According to r²SCAN, Br3 H4 In2 N1 (space group P2) has a volume of 19.7 Å³/atom.
According to r2SCAN+U+rVV10, Cu1 F14 Na2 V2 (space group C2) has a volume of 12.6 Å³/atom.
According to PBE, Li7 Sn2 (space group Cmmm) has a volume of 17.8 Å³/atom. Experimentally, Li7 Sn2 (Cmmm) has a volume of 17.84 Å³/atom (diffraction).
According to r²SCAN, Ag2 Mo3 O10 (space group Fmm2) has a volume of 12.5 Å³/atom.